{"formula": "Sr2F2Fe2OS2 (I4/mmm, 18 atoms per cell, 293 K, X-ray diffraction)", "source": "experimental", "volume of the conventional unit cell [Å³]": 293.8}
{"formula": "Al2O3 (R-3c, hexagonal axes, Z = 6, diffraction)", "source": "experimental", "volume of the conventional unit cell [Å³]": 254.5}
{"formula": "FeSe (alpha, PbO (B10) type, P4/nmm, 4 atoms per cell, X-ray diffraction)", "source": "experimental", "volume of the conventional unit cell [Å³]": 78.71}
{"formula": "Fe21Mo2C6 (Cr23C6 type, Fm-3m, Z = 4, approximate composition)", "source": "experimental", "volume of the conventional unit cell [Å³]": 1201}